DFT results

According to r²SCAN+rVV10, FeCr(BO3)2 (R-3, No. 148) has a ρ of 4.30 g/cm3, a formation energy with respect to competing phases of -1 meV atom⁻¹ and an E_coh of 6.21 eV atom⁻¹.
At the Boltzmann equation in PET-MAD (on a structure that the potential relaxed and DFT didn't) level, scheelite-type BaWO4 (I41/a) (temperature: 600) shows a Λ50 at 600 K (phonon BTE, MLIP) of 7.9 nm.
According to r2SCAN, CaThF6 (P-6m2, No. 187) has a ρ of 6.20 g/cm3, a formation energy with respect to competing phases of 76 meV atom⁻¹ and an E_coh of 5.95 eV atom⁻¹.
According to r²SCAN+rVV10, MnVO3(SO4) (P21, No. 4) has a ΔHf of -1.96 eV atom⁻¹.
At the r2SCAN level, Pt5InSi (111) (P4/mmm, No. 123) shows a γ_surf of 1.71 J/m^2.
According to a learned potential, in random cells that it relaxed and DFT didn't, Li2PtGe (F-43m, No. 216) (pair: Ge Pt) has an ordering energy E_ord calculated with an ML potential of 123 meV atom⁻¹.
According to r²SCAN+rVV10, Mg3Si2O5(OH)4 (P63cm, No. 185) has a ΔHf of -2.46 eV atom⁻¹. In the lab, Mg3Si2O5(OH)4 (chrysotile) shows a formation enthalpy of -4366 kJ/mol (298 K).
At the r2SCAN level, KAuSb (Cmcm, No. 63) shows a ρ of 6.07 g/cm3, a formation energy with respect to competing phases of -17 meV atom⁻¹ and an E_coh of 2.77 eV atom⁻¹.
At the PBE level, 2H-LiNbS2 shows a lowest optical-branch frequency at the BZ center (negative for an imaginary mode) of 56.59 cm-1.
At the r²SCAN+rVV10 level, Al(N3)Cl2 (P-1, No. 2) (remark: without LO-TO splitting) shows a highest optical phonon frequency at Γ of 2302 cm-1.
According to rev-vdW-DF2, PbLuAuS3 (Cmc21, No. 36) has a ρ of 7.78 g/cm3.
According to r²SCAN+rVV10, UO2(SeO3) (P21/m) has a calculated energy band gap of 2.40 eV.
At the the Bethe-Salpeter equation (on r²SCAN's bands) level, Cs2ZrO3 (Cmcm, No. 63) shows a total oscillator strength of the lowest bright exciton of 0.27 per nm³, an exciton singlet–triplet splitting of 172.9 meV, a S1 exciton binding energy (BSE) of 0.967 eV and a first bright exciton energy above S1 of 0.000 meV.
At the PBEsol against the same mixture level, CaMg2Al20 (P4/nmm, No. 129) (compare: mixture) shows a formation energy with respect to competing phases (PBEsol) of 23 meV atom⁻¹.
At the r2SCAN level, RbBiO3 (P3) shows a ρ of 6.08 g/cm3, a formation energy with respect to competing phases of 28 meV atom⁻¹ and an E_coh of 3.55 eV atom⁻¹.
According to a learned potential, harmonic, on a structure that the potential relaxed and DFT didn't, LaRe5Ge3 (P4/mmm, No. 123) (element: Ge) has a wavenumber of the lowest-lying q = 0 optical phonon computed with an ML potential (negative for an unstable mode) of -108 cm-1, a ML-potential frequency of the top Gamma-point phonon excluding the LO shift of 249 cm-1, a lowest phonon frequency at cell-doubling wavevectors from a machine-learning potential (negative if imaginary) of -117 cm-1, a largest imaginary phonon frequency from a machine-learning potential (given as negative, 0 if none) of -117 cm-1 and an upper limit of the phonon spectrum predicted by an ML potential of 267 cm-1.
At the PBE level, Y3Si2C2 (Cmmm, No. 65) shows a calculated energy band gap of 0.00 eV.
According to r2SCAN, SnWO5 (Cc) (at 2 GPa) has a calculated lowest direct bandgap of 1.881 eV.
At the r2SCAN level, LiRhIn2 (Fm-3m, No. 225) shows a ρph(300 K) along the best-conducting direction (r2SCAN) of 8.74 μΩ·cm, a ρ_max/ρ_min over crystal directions in r2SCAN of 1, a phonon contribution to the resistivity at 77 K (Ziman formula, r2SCAN meta-GGA) of 1.69 μΩ·cm, a r2SCAN phonon-limited TCR at 300 K of 0.352 % per K, a Drude relaxation time at 300 K (r2SCAN) of 11.0 fs and a ħω_p (r²SCAN) of 7.15 eV.
According to r2SCAN, RbH2PO4 (P21, No. 4) has a ρ of 2.86 g/cm3, a formation energy with respect to competing phases of 7 meV atom⁻¹ and an E_coh of 4.47 eV atom⁻¹. Experiment gives RbH2PO4 (I-42d) a density of 2.805 g/cm³ (single crystal).
At the PET-OMAD-S (machine-learned potential) level, TaNbRu2 (P4/mmm, No. 123) shows a lowest optical-branch frequency at the BZ center (negative for an imaginary mode) of 111.7 cm-1.
At the r2SCAN level, NiAs-type IrSn (P63/mmc, No. 194) (-1.6% equibiaxial strain in (0001)) shows an atomic volume of 19.0 Å³/atom. When unstrained IrSn (P63/mmc) is measured, the volume is 19.05 Å³/atom (diffraction).
At the r2SCAN level, Cs2Al[B(OH)4](OH)4 (P4/n, No. 85) shows a magnetic moment per atom of 0.00 μB/atom.
According to r2SCAN, NaRe2O7 (I4/mmm, No. 139) has an atomic volume of 11.9 Å³/atom.
According to r2SCAN, ZrNb6 (R-3m, No. 166) has a ρ of 8.25 g/cm3, a formation energy with respect to competing phases of 52 meV atom⁻¹, an E_coh of 6.27 eV atom⁻¹ and a DOS at the Fermi level of 1.42 per eV per atom.
According to r²SCAN+rVV10, KAc2Pd2Pt (Cmcm, No. 63) has an atomic volume of 28.1 Å³/atom.
At the PBE0 level, YSc2AlN4 (Cmmm) shows a calculated lowest direct bandgap of 1.964 eV.
According to r²SCAN+rVV10, LaScN2 (R-3m, No. 166) has an atomic volume of 14.7 Å³/atom.
At the HSE06 level, B3 AlSb (P = 4 GPa) shows a calculated lowest direct bandgap of 2.835 eV. As measured, AlSb (F-43m) at ambient pressure has a smallest direct gap of 2.2 eV.
According to r2SCAN, TiV3Co4Si4 (Pm, No. 6) has an electronic density of states near the Fermi level (within about 0.4 eV) of 0.654 states/eV per atom.
At the r²SCAN+rVV10 level, CrOCl (Pmmn) (remark: the magnetic order is undecided) shows a maximum on-site magnetic moment of 2.44 Bohr magnetons, a saturation magnetic polarisation Js of 0.74 T and an energy of the lowest non-ferromagnetic order relative to the ferromagnetic state of 0.0 meV per magnetic atom.
According to r2SCAN, Y7As3 (P63mc, No. 186) has an atomic volume of 26.7 Å³/atom.